trigonal PtSe₂(0001) on top of tetragonal ZnSiAs₂(110); r2SCAN+rVV10; shortest interfacial contact distance 2.57 Å; interfacial dipole energy 0.21 eV
Lu2MnS4 [Fd-3m]; r2SCAN meta-GGA; volume 23.2 A^3/atom [measured: volume = 23.26 Å³/atom (diffraction)]
Tl₂Se₃ (thallium selenide) [R3̄m], (112̄6)-oriented surface; r2SCAN+rVV10; surface energy σ 0.33 J m-2
CrMn₄Co₁₀Ge₅ (chromium manganese cobalt germanide) [R3̄m]; r2SCAN meta-GGA; mean Bader atomic volume of chromium 9.6 Å^3; mean Bader atomic volume of manganese 10.0 Å^3; mean Bader atomic volume of cobalt 11.4 Å^3; mean Bader atomic volume of germanium 13.2 Å^3
PbO (lead oxide) [Pnma], conduction electrons; HSE06+SOC; maximum power factor divided by relaxation time at room temperature 9.2 ×10¹⁰ W/(m K² s); maximum power factor divided by relaxation time at 600 K 28 ×10¹⁰ W/(m K² s); maximum power factor divided by relaxation time at 900 K 49 ×10¹⁰ W/(m K² s)
intermetallic LaYCo [P2₁/m]; r2SCAN meta-GGA; maximum ρλ over the transport axes 29.0 ×10⁻¹⁶ Ω m²
melt-quenched amorphous N₀.₅₇₁₄Si₀.₄₂₈₆, Si-site Hf, site-averaged; HSE06 hybrid DFT (remark: this method missed its lab check in oxides; a learned potential made the glass; only 3 of 6 sites gave a value); vertical defect level above E_v, charge state +1 to 0 1.09 eV; vertical charge transition level below the CBM, charge +1 to 0 3.15 eV
RaCuTe₂O₇ [Ama2]; r2SCAN meta-GGA; spacing between the uppermost valence band and the next one of like spin 0.01 eV
Rb₃BP₂(111̄) surface [C2/c], terminated by Rb over P; r2SCAN+rVV10; Rb surface-atom displacement along the outward normal, referenced to the slab center -0.27 Å
intermetallic BaRhZnIn [R3m]; r2SCAN meta-GGA; free-carrier plasma energy without interband screening 3.61 eV; lowest bare plasma energy over all polarisations 2.13 eV; lowest plasmon energy 9.89 eV; −ε′/ε″ (633 nm) 0.80; solar absorptance at zero transmittance 38 %; T_vis of a 10 nm film 37 %
C3H4N4O [P21/c]; r2SCAN+rVV10; energy offset between the first and second valence bands 0.00 eV
RbIrPO6 [P312]; HSE06 hybrid DFT; maximum atom-resolved spin moment 0.741 μ_B
InGaZnO4 [P2/m], Sn on Ga's site next to interstitial H, an ordered alloy; HSE06 hybrid DFT; (0/2+) defect level above the top of the valence band 2.85 eV; (0/2+) defect level below the bottom of the conduction band 0.13 eV
Mn₂TiTe₆ (manganese titanium telluride) [C2/m]; r2SCAN+rVV10; average frequency weighted by the Mn partial VDOS 184 cm^-1; average frequency weighted by the Ti partial VDOS 167 cm^-1; average frequency weighted by the Te partial VDOS 95 cm^-1
CeTh₅S₆ (cerium thorium sulfide) [C2/m]; r2SCAN meta-GGA; theoretical energy gap 0.00 eV
melt-quenched amorphous Al₂O₃-HfO₂-Ta₂O₅ (45.8 mol% Al₂O₃ and 6.9 mol% Ta₂O₅, balance HfO₂); r2SCAN+rVV10 (remark: a learned potential made the glass); density d 6.06 g/cc
Cs₂LiGdAt₆ [Fm3̄m]; r2SCAN+rVV10; Cs 5p orbital occupancy per atom 6.0; DOS-weighted average of E − E_VBM over occupied Cs 5p states -7.99 eV; Gd 5d orbital occupancy per atom 1.9; DOS-weighted average of E − E_VBM over occupied Gd 5d states -2.30 eV; Gd 4f orbital occupancy per atom 7.1; DOS-weighted average of E − E_VBM over occupied Gd 4f states -4.94 eV
intermetallic Cu₈Ga [I4/mmm]; r2SCAN meta-GGA; DOS near E_F (about ±0.2 eV) 0.310 states/eV per atom
SrAu₂SnS₄ (strontium gold tin sulfide) [I222]; r2SCAN+rVV10; elastic stiffness C44 2.1 GPa; elastic stiffness C55 15.8 GPa; elastic stiffness C66 6.6 GPa
intermetallic Sc₂NiAu [Fm3̄m]; r2SCAN meta-GGA; N(E_F) 0.70 per eV per atom
Sr2Pd6ZnB [R-3m]; r2SCAN meta-GGA; mean Bader atomic volume of strontium 18.3 Å^3; mean Bader atomic volume of palladium 21.1 Å^3; mean Bader atomic volume of zinc 15.4 Å^3; mean Bader atomic volume of boron 6.3 Å^3
MnN₂F₂ [C2/m]; r2SCAN+rVV10; manganese electric field gradient (V_zz) 5.39 ×10²¹ V/m²; η of the EFG at Mn 0.01; absolute value of eQV_zz/h at the manganese nucleus 43.0 MHz; highest zero-field quadrupole resonance frequency of the Mn nuclei 12.9 MHz; nitrogen electric field gradient (V_zz) -11.4 ×10²¹ V/m²; η of the EFG at N 0.01
LaYIrO₆ (lanthanum yttrium iridium oxide) [P3̄1c]; r2SCAN meta-GGA; net magnetic moment μ 0.00 μB per atom
Na₂Ir(OH)₆ [P1̄]; r2SCAN+rVV10; shear elastic modulus 21.1 GPa; elastic modulus 53.2 GPa; Poisson ratio (ν) 0.26; ρ_calc 4.25 g/cc; bulk modulus 36.8 GPa; universal elastic anisotropy (A_U) 0.56
half-Heusler LuNiBi [F4̄3m]; r2SCAN meta-GGA; E_hull 0.0 meV/atom; energy of cohesion 4.45 eV atom⁻¹; ρ_calc 11.47 g/cc; formation energy with SOC -0.654 eV atom⁻¹
Ta2BeP [P21/m]; r2SCAN meta-GGA; theoretical band-gap energy (incl. SOC) 0.00 eV
ScTiRu6B [F-43m]; PBEsol+SOC; DOS near E_F (about ±0.4 eV) 1.220 states/eV per atom
ScAl₇N₈ (scandium aluminum nitride) [Cm]; r2SCAN meta-GGA; formation energy from the elements -1.61 eV atom⁻¹
TlCuZrTe2S [Cmcm]; r2SCAN+rVV10; sulfur 3p density of states at the Fermi energy per eV per sulfur atom 0.008
intermetallic YPt₆Cu₆ [Immm]; r2SCAN meta-GGA; yttrium electric field gradient (V_zz) -3.36 ×10²¹ V/m²; η of the EFG at Y 0.81
intermetallic La₈IrRuZn₆ [Cmmm], P = 3 GPa; GGA-PBEsol; DOS near E_F (about ±0.4 eV) 0.767 states/eV per atom
MgPtO₃ (magnesium platinum oxide) [R3̄], temperature: 300; Boltzmann equation in r2SCAN; average lattice thermal conductivity at room temperature (r2SCAN) 21.1 W m⁻¹ K⁻¹; smallest principal value of the lattice thermal conductivity tensor at room temperature from the Boltzmann transport equation with r²SCAN 13.73 W m⁻¹ K⁻¹; κ_L anisotropy (max/min) at room temperature from the r²SCAN phonon BTE 1.81; r2SCAN BTE mode-averaged phonon linewidth normalized by frequency at room temperature 0.84 %; off-diagonal fraction κ_OD/κ_L at room temperature (BTE, r2SCAN) 0.98 %